- ordered Ga₀.₂Al₀.₈N [I4̄], at 5 gigapascals: DFT (PBEsol) (remark: without LO-TO splitting) maximum zone-center phonon frequency (no LO-TO splitting) 745 cm^-1
- tantalum cobalt phosphide TaCo₂P₂ [P3̄m1]: DFT (PBEsol) (remark: without LO-TO splitting) maximum zone-center phonon frequency (no LO-TO splitting) 448 cm^-1
- TiAg5 [P4/mmm], on the lattice of HfAg5: hybrid DFT (HSE06) (remark: without LO-TO splitting) maximum zone-center phonon frequency (no LO-TO splitting) 189 cm^-1
- magnesium selenide [R3̄m]: r²SCAN+rVV10 (remark: has imaginary modes; without LO-TO splitting) maximum zone-center phonon frequency (no LO-TO splitting) 302 cm^-1
- intermetallic Co₃Pd₂Ni [Imma]: PET-OMat-S (machine-learned potential) (remark: doubtful: it relaxed to a cell whose proportions differ from the given one's by over 8%; without LO-TO splitting) maximum zone-center phonon frequency (no LO-TO splitting) 246 cm^-1
- chromium nitride Cr₄N [Cmmm]: MACE-MPA-0 (machine-learned potential) (remark: without LO-TO splitting) maximum zone-center phonon frequency (no LO-TO splitting) 617 cm^-1
- Hf2Zr3VN6 [P-62m]: SevenNet-l3i5 (machine-learned potential) (remark: without LO-TO splitting) maximum zone-center phonon frequency (no LO-TO splitting) 732 cm^-1
- AgV(SO4)2 [C2/m]: r²SCAN+U (remark: without LO-TO splitting) maximum zone-center phonon frequency (no LO-TO splitting) 1275 cm^-1
- Zn₂NBr [Pna2₁]: DFT (r2SCAN) (remark: without LO-TO splitting) maximum zone-center phonon frequency (no LO-TO splitting) 719 cm^-1
- ordered Mg₀.₅Zn₀.₅Se [R3m]: DFT (PBEsol) (remark: without LO-TO splitting) maximum zone-center phonon frequency (no LO-TO splitting) 294 cm^-1
- In3NAs2 [P3m1], -2% biaxial strain in the (10-10) plane: DFT (PBEsol) (remark: without LO-TO splitting) maximum zone-center phonon frequency (no LO-TO splitting) 496 cm^-1
- Ga₂SiTe [I4̄2d]: hybrid DFT (HSE06) (remark: without LO-TO splitting) maximum zone-center phonon frequency (no LO-TO splitting) 410 cm^-1
- Ni3Ga2Ge [P-3m1]: DFT (PBEsol) (remark: without LO-TO splitting) maximum zone-center phonon frequency (no LO-TO splitting) 219 cm^-1
- intermetallic TiRu₂Pt [P4/mmm]: PET-OMat-S (machine-learned potential) (remark: without LO-TO splitting) maximum zone-center phonon frequency (no LO-TO splitting) 214 cm^-1
- CuNbO3 [C2/m]: DFT (PBEsol) (remark: without LO-TO splitting) maximum zone-center phonon frequency (no LO-TO splitting) 877 cm^-1
- ZnIn2SnO6 [R3], -1.2% uniaxial strain along [0001]: DFT (PBEsol) (remark: without LO-TO splitting) maximum zone-center phonon frequency (no LO-TO splitting) 613 cm^-1
- intermetallic Ta₄Nb₄MnFe [Cmmm]: DFT (r2SCAN) (remark: without LO-TO splitting) maximum zone-center phonon frequency (no LO-TO splitting) 263 cm^-1
- calcium chromate(VI) [I4₁/amd], at 5 gigapascals: DFT (PBEsol) (remark: without LO-TO splitting) maximum zone-center phonon frequency (no LO-TO splitting) 969 cm^-1
- ordered Ba₀.₅Ca₀.₅Ga₂O₄ [Imm2]: DFT (r2SCAN) (remark: without LO-TO splitting) maximum zone-center phonon frequency (no LO-TO splitting) 781 cm^-1
- TbH₂Br [R3̄m]: r²SCAN+rVV10 (remark: without LO-TO splitting) maximum zone-center phonon frequency (no LO-TO splitting) 1265 cm^-1
- Cu₂CdTiS₂Se₂ [Fmm2]: PET-OMat-S+D3(BJ) (machine-learned potential) (remark: without LO-TO splitting) maximum zone-center phonon frequency (no LO-TO splitting) 407 cm^-1
- TaN [P-62m], +1.6% biaxial strain in the (0001) plane, other dimensions held: DFT (r2SCAN) (remark: without LO-TO splitting) maximum zone-center phonon frequency (no LO-TO splitting) 649 cm^-1
- cubic perovskite potassium metatantalate, (110) biaxial strain, ε = +0.75%: DFT (PBEsol) (remark: without LO-TO splitting) maximum zone-center phonon frequency (no LO-TO splitting) 530 cm^-1; vs measured: unstrained KTaO3 (Pm-3m): highest zone-centre phonon 546 cm⁻¹ (single crystal, 300 K, hyper-Raman scattering)
- CaYB₂O₆ [R3̄]: DFT (r2SCAN) (remark: without LO-TO splitting) maximum zone-center phonon frequency (no LO-TO splitting) 1241 cm^-1
- intermetallic MnCo₅Ga₄ [P4/mmm]: DFT (r2SCAN) (remark: without LO-TO splitting) maximum zone-center phonon frequency (no LO-TO splitting) 300 cm^-1
- TaNbGe [Fmmm], -1% uniaxial strain along [001]: DFT (r2SCAN) (remark: without LO-TO splitting) maximum zone-center phonon frequency (no LO-TO splitting) 308 cm^-1
- Pb3CdSe2Te2 [R3m], on the lattice of Hg3CdSe2Te2: PET-MAD-S 1.6 (machine-learned potential) (remark: without LO-TO splitting) maximum zone-center phonon frequency (no LO-TO splitting) 190 cm^-1
- diphosphorus triselenide [P3̄m1]: rev-vdW-DF2 (remark: without LO-TO splitting) maximum zone-center phonon frequency (no LO-TO splitting) 357 cm^-1
- BiSnBS₄ [P2₁]: r²SCAN+rVV10 (remark: without LO-TO splitting) maximum zone-center phonon frequency (no LO-TO splitting) 889 cm^-1
- Mg₂PbGePAs₃ [P1], keeping the Mg₂SnPbPAs₃ lattice: DFT (r2SCAN) (remark: without LO-TO splitting) maximum zone-center phonon frequency (no LO-TO splitting) 326 cm^-1
- delta-zinc(II) chloride: r²SCAN+rVV10 (remark: without LO-TO splitting) maximum zone-center phonon frequency (no LO-TO splitting) 315 cm^-1
- ordered Ba₀.₅Ca₀.₅Se [P6₃/mmc], keeping the BaCaS₂ lattice: HISS (remark: without LO-TO splitting) maximum zone-center phonon frequency (no LO-TO splitting) 280 cm^-1